Calculated properties

| Formula | Space group | System | Method | Remark | Result | experimental value |
|---|---|---|---|---|---|---|
| SrCo2SbF8 | P-1 | 121Sb Mössbauer spectroscopy | r2SCAN meta-GGA | - | chemical isomer shift of antimony with respect to InSb -13.19 mm/s; Sb quadrupole interaction eQV_zz -1.96 mm/s; electric field gradient (EFG) Vzz at antimony nuclei 4.46 ×10²¹ V/m²; electric field gradient asymmetry η at the antimony nucleus 0.95 | - |
| 2H beta-GaSe | - | -0.75% uniaxial deformation along [1-100] | rVV10 | - | calculated bandgap 0.43 eV | unstrained GaSe (P63/mmc): band gap = 2.0 eV |
| Cs2CaMnF6 | Fm-3m | - | r2SCAN+U | - | net magnetic moment μ 0.50 Bohr magnetons per atom | - |
| Y2SiO5 | Pnma | - | r2SCAN meta-GGA | - | c-axis electron effective mass 0.67 m0; electron effective mass along b 0.75 m0; electron mass parallel to the a-axis 0.91 m0 | - |
| Ca6MgAl | I4/mmm | - | r2SCAN meta-GGA | - | real part of the dielectric function at 633 nm -7.9; imaginary part of the relative permittivity at 633 nm 5.0 | - |
| Ti5Pd | Cmmm | - | r2SCAN meta-GGA | - | formation energy -0.18 eV per atom | - |
| BaSrLa2Au4Sn4 | C2/m | - | SevenNet-l3i5 (machine-learned potential) | doubtful: the cell and its end members may not have kept one structure | E_mix (ref. BaLaAu2Sn2 and SrLaAu2Sn2, both P-3m1) 0.503 meV per atom | - |
| Ti3TaPd | C2/m | - | r2SCAN meta-GGA | - | distance between the nearest titanium and palladium atoms 2.75 Å; Ti–Ti nearest-neighbor distance 2.75 Å; Ta–Ta nearest-neighbor distance 2.78 Å | - |
| monolayer GeH stacked on monolayer PtSe2 | - | - | r2SCAN+rVV10 with HSE06 band edges | - | conduction band discontinuity ΔEc (positive if higher in GeH) 0.954 eV | - |
| Tm2Mo2C3 | C2/m | - | r2SCAN meta-GGA | - | CIE L* 72; CIELAB a* 1; b* 1; C* 1 | - |
| Ti7Bi | I4/mmm | - | RPA@r2SCAN | - | formation energy -0.07 eV per atom | - |
| RbCoIrCl6 | C2 | - | r2SCAN+U+rVV10 | - | valence band effective density of states Nv at 300 K 3.4e+20 cm^-3; VB1–VB2 splitting in the spin channel of the VBM 0.01 eV; separation of the valence-band edges of the two spin channels 0.02 eV | - |